Q: What does DFT-r2SCAN give for PbMo6S8 (R-3, rhombohedral)?
A: The formation energy is -0.80 eV/atom.

Task: estimate the r2SCAN+U result for Li4Ti3O8 (F222, orthorhombic).
Answer: formation energy -2.92 eV/atom

Q: What does DFT-r2SCAN give for LiAuCl2 (P42/mcm, tetragonal)?
A: The formation energy is -1.11 eV/atom.

Q: What does DFT-r2SCAN give for Sc2BeZn (Fm-3m, cubic)?
A: The formation energy is -0.22 eV/atom.

Q: What does DFT-r2SCAN give for Sr2GdSbO6 (P21/c, monoclinic)?
A: The formation energy is -2.89 eV/atom.

Task: estimate the DFT-PBEsol result for Nb4Fe3RuSb4 (P-43m, cubic).
Answer: formation energy -0.40 eV/atom

Task: estimate the DFT-r2SCAN result for MoO2-type TcO2.
Answer: formation energy -1.67 eV/atom
Experiment gives it a formation enthalpy of -433.3 kJ/mol (298 K).

Task: estimate the MS2 result for CsAu3S2 (P-3m1) (remark: doubtful: it includes the strain energy of another functional's geometry).
Answer: formation energy -0.38 eV/atom

Q: What does r2SCAN+U give for NaTeO2Cl (Cmcm, orthorhombic)?
A: The formation energy is -1.52 eV/atom.

Q: What does r2SCAN+U give for Sm2Mo2O7 (I41/a, tetragonal)?
A: The formation energy is -2.93 eV/atom.

Task: estimate the DFT-r2SCAN result for LiScRuGe (F-43m, cubic).
Answer: formation energy -0.47 eV/atom

Q: What does r2SCAN+rVV10 give for Li3AlF6 (Fm-3m, cubic)?
A: The formation energy is -3.33 eV/atom.
As measured, Li3AlF6 (C2/c) has a formation enthalpy of -3384 kJ/mol (298 K, NIST-JANAF thermochemical tables).

Task: estimate the DFT-r2SCAN result for Cs2Pd3S4 (Fmmm).
Answer: formation energy -0.90 eV/atom

Task: estimate the DFT-r2SCAN result for SmNi2As2 (I4/mmm).
Answer: formation energy -0.87 eV/atom

Q: What does r2SCAN+rVV10 give for Ti2O3(OH)2·2H2O (P21/m, monoclinic)?
A: The formation energy is -1.96 eV/atom.

Task: estimate the DFT-r2SCAN result for Ni3V2O8 (P21/c).
Answer: formation energy -1.91 eV/atom

Q: What does r2SCAN+rVV10 give for Cu2PdBr4 (C2/m, monoclinic)?
A: The formation energy is -0.34 eV/atom.

Q: What does r2SCAN+rVV10 give for BaLa2Se4 (I-42d)?
A: The formation energy is -2.38 eV/atom.

Task: estimate the r2SCAN+rVV10 result for Ru2SbS3 (C2/m, monoclinic).
Answer: formation energy -0.56 eV/atom

Task: estimate the r2SCAN+rVV10 result for Ca5GeAs2 (Cmcm, orthorhombic).
Answer: formation energy -1.13 eV/atom

Task: estimate the DFT-r2SCAN result for BaNi2S2 (I4/mmm).
Answer: formation energy -1.04 eV/atom

Task: estimate the r2SCAN+D3(BJ) result for Sn2CuIn (P-6m2, hexagonal).
Answer: formation energy 0.20 eV/atom

Q: What does DFT-r2SCAN give for TiTaW2 (P4/mmm, tetragonal)?
A: The formation energy is 0.01 eV/atom.

Task: estimate the r2SCAN+rVV10 result for Hf4ON4 (Cm, monoclinic).
Answer: formation energy -2.21 eV/atom